DFT results

WMo [Cm, monoclinic]
functional: DFT-r2SCAN
bulk modulus: 296 GPa

LiBi<sub>4</sub>S<sub>7</sub> [P-3m1, trigonal]
functional: r²SCAN+rVV10
bulk modulus: 37 GPa

VCu<sub>3</sub> [Pmmn, orthorhombic]
functional: DFT-HSE06
bulk modulus: 163 GPa

Mg<sub>2</sub>WB<sub>6</sub> [P6/mmm, hexagonal]
functional: DFT-r2SCAN
bulk modulus: 215 GPa

AuIn<sub>3</sub>P<sub>2</sub>Te<sub>2</sub> [P-4m2, tetragonal]
functional: r²SCAN+rVV10
bulk modulus: 57 GPa

Be3Fe4Si3O12Se [P2]
functional: r²SCAN+U
bulk modulus: 127 GPa

lithium sulfide [Pnma, orthorhombic]
functional: DFT-r2SCAN
bulk modulus: 42 GPa
experiment: bulk modulus = 137 GPa (anti-PbCl2 type)

La<sub>3</sub>Ga [I4/mmm, tetragonal]
functional: DFT-PBEsol
bulk modulus: 44 GPa

Li<sub>7</sub>Al [P-1, triclinic]
functional: DFT-PBEsol
bulk modulus: 20 GPa

Na<sub>3</sub>Li(SO<sub>4</sub>)<sub>2</sub>·6H<sub>2</sub>O [R3c, rhombohedral]
functional: optB86b-vdW
bulk modulus: 33 GPa

La<sub>3</sub>Ni<sub>4</sub>Zn<sub>2</sub> [C2/m, monoclinic]
functional: DFT-r2SCAN
bulk modulus: 82 GPa

cubic magnesium germanide
functional: PET-OMAD-S (machine-learned potential)
bulk modulus: 49 GPa
experiment: bulk modulus = 54.6 GPa (single crystal, from measured single-crystal elastic constants)

Mg12In3Bi [P4/mmm]
functional: DFT-r2SCAN
bulk modulus: 44 GPa

As4 Be1 Pb1 Sn1 Zn1 [I4̄]
functional: MACE-MPA-0 (machine-learned potential)
bulk modulus: 59 GPa

LiPt<sub>3</sub> [Pm-3m, cubic], in the ErPt<sub>3</sub> lattice
functional: DFT-PBEsol
bulk modulus: 75 GPa

MgCuZn<sub>2</sub> [I4/mmm, tetragonal]
functional: DFT-PBEsol
bulk modulus: 86 GPa

Mg<sub>4</sub>SiGeO<sub>8</sub> [P3m1, trigonal]
functional: DFT-PBEsol
bulk modulus: 118 GPa

La<sub>4</sub>Cu<sub>3</sub>MoO<sub>12</sub> [P2<sub>1</sub>/m, monoclinic]
functional: DFT-r2SCAN
bulk modulus: 116 GPa

Ba2Ti11O24 [P1]
functional: DFT-r2SCAN
bulk modulus: 128 GPa

Ca<sub>8</sub>Cr<sub>7</sub>VO<sub>32</sub> [I222, orthorhombic]
functional: r²SCAN+U
bulk modulus: 80 GPa

C10H18N2O6Zn2 [P21/c]
functional: r²SCAN+rVV10
bulk modulus: 28 GPa

Ta2Cd [Fmmm]
functional: PET-MAD-S 1.6 (machine-learned potential)
bulk modulus: 146 GPa

Ti<sub>3</sub>CuN [Cmcm, orthorhombic]
functional: DFT-r2SCAN
bulk modulus: 175 GPa

Au<sub>4</sub>Ag<sub>5</sub> [I4/mmm, tetragonal]
functional: SevenNet-0 (machine-learned potential)
bulk modulus: 108 GPa

Sc<sub>3</sub>ZrAg<sub>2</sub> [P4/mmm, tetragonal]
functional: DFT-r2SCAN
bulk modulus: 81 GPa

LaIrCuGa<sub>2</sub> [P4/nmm, tetragonal]
functional: DFT-r2SCAN
bulk modulus: 107 GPa

BaSrPd2Al4 [Amm2]
functional: DFT-r2SCAN
bulk modulus: 56 GPa

BaIn2Te4 [I422]
functional: r²SCAN+rVV10
bulk modulus: 25 GPa

C<sub>9</sub>H<sub>7</sub>ClN<sub>2</sub>S<sub>2</sub> [P2<sub>1</sub>, monoclinic]
functional: r²SCAN+rVV10
bulk modulus: 11 GPa

Ti<sub>2</sub>Ni<sub>3</sub>Cu<sub>3</sub> [Pmm2, orthorhombic]
functional: DFT-r2SCAN
bulk modulus: 184 GPa

Ni8Ru [I4/mmm]
functional: DFT (LDA)
bulk modulus: 262 GPa

CrTi<sub>3</sub>P<sub>4</sub> [P2/m, monoclinic]
functional: PET-OMat-S (machine-learned potential)
remark: not the ground state
bulk modulus: 112 GPa